DFT results

LaDyO3 (P3m1) by first-order quasi-harmonic phonons in HSE06 (with r2SCAN's k-mesh correction) -> mean linear thermal expansivity αV/3 at 300 K from HSE06 12.3 ×10⁻⁶ K⁻¹, mean linear thermal expansion coefficient from 300 to 1000 K calculated with HSE06 13.3 ×10⁻⁶ K⁻¹, average Grüneisen parameter at 300 K (HSE06) 1.96, (∂P/∂T)_V at 300 K (HSE06) 4.56 MPa/K, KR (300 K, HSE06) 120.3 GPa, constant-pressure heat capacity Cp at 300 K (HSE06) 107.5 J/(mol K)
Ba7Ti2Nb4O21 (R-3m) by first-order quasi-harmonic phonons in HSE06 (with r2SCAN's k-mesh correction) -> mean linear thermal expansivity αV/3 at 300 K from HSE06 12.4 ×10⁻⁶ K⁻¹, mean linear thermal expansion coefficient from 300 to 1000 K calculated with HSE06 13.4 ×10⁻⁶ K⁻¹, average Grüneisen parameter at 300 K (HSE06) 1.85, (∂P/∂T)_V at 300 K (HSE06) 4.39 MPa/K, KR (300 K, HSE06) 113.7 GPa, constant-pressure heat capacity Cp at 300 K (HSE06) 697 J/(mol K)
zircon-type NbBO4 by first-order quasi-harmonic phonons in HSE06 (with r2SCAN's k-mesh correction) -> mean linear thermal expansivity αV/3 at 300 K from HSE06 3.2 ×10⁻⁶ K⁻¹, mean linear thermal expansion coefficient from 300 to 1000 K calculated with HSE06 4.7 ×10⁻⁶ K⁻¹, average Grüneisen parameter at 300 K (HSE06) 0.93, (∂P/∂T)_V at 300 K (HSE06) 2.57 MPa/K, KR (300 K, HSE06) 267.4 GPa, constant-pressure heat capacity Cp at 300 K (HSE06) 88.8 J/(mol K)
Th3P4-type Nd3Te4 by first-order quasi-harmonic phonons in HSE06 (with r2SCAN's k-mesh correction) -> mean linear thermal expansivity αV/3 at 300 K from HSE06 22.0 ×10⁻⁶ K⁻¹, average Grüneisen parameter at 300 K (HSE06) 2.73, (∂P/∂T)_V at 300 K (HSE06) 3.67 MPa/K, KR (300 K, HSE06) 51.7 GPa, constant-pressure heat capacity Cp at 300 K (HSE06) 184.1 J/(mol K), V(300 K) from first-order QHA with HSE06 31.28 A^3/atom [measured: volume 29.95 Å³/atom (diffraction)]
Ba2HBr2F (P4/nmm) by first-order quasi-harmonic phonons in HSE06 (with r2SCAN's k-mesh correction) -> mean linear thermal expansivity αV/3 at 300 K from HSE06 25.1 ×10⁻⁶ K⁻¹, average Grüneisen parameter at 300 K (HSE06) 1.72, (∂P/∂T)_V at 300 K (HSE06) 2.40 MPa/K, KR (300 K, HSE06) 29.4 GPa, constant-pressure heat capacity Cp at 300 K (HSE06) 135.6 J/(mol K), V(300 K) from first-order QHA with HSE06 26.35 A^3/atom
wurtz-stannite Cu2ZnSiS4 by first-order quasi-harmonic phonons in HSE06 (with r2SCAN's k-mesh correction) -> mean linear thermal expansivity αV/3 at 300 K from HSE06 10.9 ×10⁻⁶ K⁻¹, mean linear thermal expansion coefficient from 300 to 1000 K calculated with HSE06 12.0 ×10⁻⁶ K⁻¹, average Grüneisen parameter at 300 K (HSE06) 1.26, (∂P/∂T)_V at 300 K (HSE06) 2.49 MPa/K, KR (300 K, HSE06) 73.8 GPa, constant-pressure heat capacity Cp at 300 K (HSE06) 177.6 J/(mol K)
Al4SbAs3 (P-43m) by first-order quasi-harmonic phonons in HSE06 (with r2SCAN's k-mesh correction) -> mean linear thermal expansivity αV/3 at 300 K from HSE06 4.3 ×10⁻⁶ K⁻¹, mean linear thermal expansion coefficient from 300 to 1000 K calculated with HSE06 5.1 ×10⁻⁶ K⁻¹, average Grüneisen parameter at 300 K (HSE06) 0.60, (∂P/∂T)_V at 300 K (HSE06) 0.89 MPa/K, KR (300 K, HSE06) 68.3 GPa, constant-pressure heat capacity Cp at 300 K (HSE06) 177.6 J/(mol K)
BeB2O4 (R-3) by first-order quasi-harmonic phonons in HSE06 (with r2SCAN's k-mesh correction) -> mean linear thermal expansivity αV/3 at 300 K from HSE06 2.6 ×10⁻⁶ K⁻¹, mean linear thermal expansion coefficient from 300 to 1000 K calculated with HSE06 5.2 ×10⁻⁶ K⁻¹, average Grüneisen parameter at 300 K (HSE06) 0.78, (∂P/∂T)_V at 300 K (HSE06) 2.05 MPa/K, KR (300 K, HSE06) 260.0 GPa, constant-pressure heat capacity Cp at 300 K (HSE06) 79.1 J/(mol K)
NaNb3O8 (P21/c) by first-order quasi-harmonic phonons in HSE06 (with r2SCAN's k-mesh correction) -> mean linear thermal expansivity αV/3 at 300 K from HSE06 8.9 ×10⁻⁶ K⁻¹, mean linear thermal expansion coefficient from 300 to 1000 K calculated with HSE06 10.0 ×10⁻⁶ K⁻¹, average Grüneisen parameter at 300 K (HSE06) 0.98, (∂P/∂T)_V at 300 K (HSE06) 2.48 MPa/K, KR (300 K, HSE06) 89.3 GPa, constant-pressure heat capacity Cp at 300 K (HSE06) 228 J/(mol K)
Mg4B6O13 (I-43m) by first-order quasi-harmonic phonons in HSE06 (with r2SCAN's k-mesh correction) -> mean linear thermal expansivity αV/3 at 300 K from HSE06 3.0 ×10⁻⁶ K⁻¹, mean linear thermal expansion coefficient from 300 to 1000 K calculated with HSE06 5.3 ×10⁻⁶ K⁻¹, average Grüneisen parameter at 300 K (HSE06) 0.67, (∂P/∂T)_V at 300 K (HSE06) 1.62 MPa/K, KR (300 K, HSE06) 177.8 GPa, constant-pressure heat capacity Cp at 300 K (HSE06) 308 J/(mol K)